Simulation summary

We ran HSE06 on CsNaMoO4·2H2O (P212121) and found that its calculated least direct gap is 6.25 eV and its calculated band gap with spin-orbit coupling is 6.22 eV.
When SrCa2PuO6 (R3) is calculated with HSE06, the calculated least direct gap is 2.79 eV.
We ran HSE06 on B24 C1 Mg2 (P-4n2) and found that its calculated least direct gap is 3.39 eV and its calculated band gap with spin-orbit coupling is 3.39 eV.
We ran HSE06 on Ba1 Mo2 O14 P4 (C2/c) and found that its calculated least direct gap is 3.90 eV.
We ran HSE06 on sillenite-type Bi12SiO20 and found that its calculated least direct gap is 3.90 eV and its calculated band gap with spin-orbit coupling is 3.23 eV. As measured, Bi12SiO20 (I23) has a band gap of 3.25 eV (298 K).
We ran HSE06 on C6H4AgNO2 (P21/c) and found that its calculated least direct gap is 3.42 eV and its calculated band gap with spin-orbit coupling is 3.38 eV.
When Ca3 Cd1 N1 (Pm-3m) is calculated with HSE06, the calculated least direct gap is 0.56 eV.
When MgPdF4 (Cmmm) is calculated with HSE06, the calculated least direct gap is 4.01 eV.
When Na1 Ni3 O6 (Cm) is calculated with r²SCAN+U+rVV10, the calculated least direct gap is 0.82 eV.
When KCuGa2Cl8 (P-3) is calculated with r²SCAN+rVV10, the calculated least direct gap is 2.09 eV.
When Ca1 Mo1 O5 Sr1 (Pna21) is calculated with r2SCAN, the calculated least direct gap is 2.82 eV.
We ran HSE06 on K2PdSb2 (Cmcm) and found that its calculated least direct gap is 1.44 eV, its calculated band gap with spin-orbit coupling is 1.20 eV and its calculated least direct gap with spin-orbit coupling is 1.42 eV.
We ran G₀W₀@HSE06 on Cd1 Ge1 Li2 S4 (Pmn21) (single point on the r2SCAN geometry) and found that its calculated least direct gap is 4.30 eV. In experiments on it, the optical gap is 3.15 eV (powder, direct, diffuse reflectance).
When Ga2Al2Ge3SiSe4 (R3m) is calculated with HSE06, the calculated least direct gap is 1.34 eV and the calculated band gap with spin-orbit coupling is 1.28 eV.
We ran HSE06 on delafossite AgScO2 (R-3m) and found that its calculated least direct gap is 4.17 eV and its calculated band gap with spin-orbit coupling is 3.49 eV. Experimentally, it has an optical gap of 3.8 eV (powder, diffuse reflectance).
We ran r2SCAN on Cr1 Se6 Tb3 (Pnnm) (remark: 4f levels left out) and found that its calculated least direct gap is 0.53 eV.